* Mg3Al7Si4O22 (Amm2): r2SCAN electron mass (along a) 3.9 m_e
* Tl3MnIn3Cl8 (R-3m): r2SCAN+U+rVV10 field gradient Vzz (In) 3.01 ×10²¹ V/m², field gradient's asymmetry (In) 0.36, quadrupole coupling size (In) 56.2 MHz, highest NQR line (In) 9.26 MHz
* Na3Pu2SbSe6 (C2/m): r2SCAN+rVV10 theoretical least direct gap 0.72 eV
* ilmenite-type TlSbO3 (R-3, #148), 300 K: r2SCAN+rVV10 lattice thermal conductivity 3.4 W/(m K), isotopically pure lattice thermal conductivity 3.5 W/(m K), lattice thermal conductivity in 100 nm grains 2.8 W/(m K), lattice thermal diffusivity 1.8 mm²/s, isochoric heat capacity 1.88 MJ/(m³ K), heat capacity weighted anharmonic linewidth percent of frequency 1.5
* Ca2Ir2GaSn3 (Cm): r2SCAN (remark: metallic, and in good metals electrons carry most of the heat) bulk over shear modulus 1.96, longitudinal sound speed 3.98 km/s, transverse sound speed 2.19 km/s, mean sound speed 2.45 km/s, Debye temperature 262 K, minimum lattice thermal conductivity 0.60 W/(m K)
* Ni2CuGa (Pmmn, #59): r2SCAN plasma frequency 5.86 eV, rms Fermi velocity 5.99 ×10⁵ m/s, resistivity times mean free path 8.85 ×10⁻¹⁶ Ω m², lowest plasma frequency 5.02 eV, highest plasma frequency 6.38 eV, resistivity times mean free path along best axis 7.16 ×10⁻¹⁶ Ω m²
* MgYAu2Hg2 (P-3m1, #164): PET-OMAD-S (machine-learned potential) elastic constant C44 16.84 GPa, Poisson's ratio (Hill average) 0.382, longitudinal speed of sound in a polycrystal 3.058 km/s, transverse speed of sound in a polycrystal 1.339 km/s, elastic Debye temperature 164.1 K
* Cs2Bi2PuS6 (C2/m, #12): r2SCAN+rVV10 nearest neighbours (Pu–S) 2.70 Å, nearest neighbours (Bi–S) 2.82 Å, nearest neighbours (Cs–S) 3.47 Å
* Rb3BiV2O8 (P-3m1, #164): r2SCAN shifted to the HSE06 gap refractive index at long wavelengths 1.95, electronic permittivity 3.79, refractive index at 589 nm 2.01, birefringence at long wavelengths 0.025, birefringence at 589 nm 0.019, Abbe number 21
* Rb2UOS3 (Immm, #71): HSE06 theoretical band gap 1.69 eV
* C3H5CuN4S (P21/c, #14): r2SCAN+rVV10 volume 10.1 Å³ per atom; vs observed: volume 10.75 Å³/atom (293 K, diffraction)
* Co6Al5Si (Cmmm, #65): r2SCAN magnetic moment 0.00 μB per atom